Bismuth (Bi)
Electron affinity: 0.94 eV

Astatine (At)
Electron affinity: 2.42 eV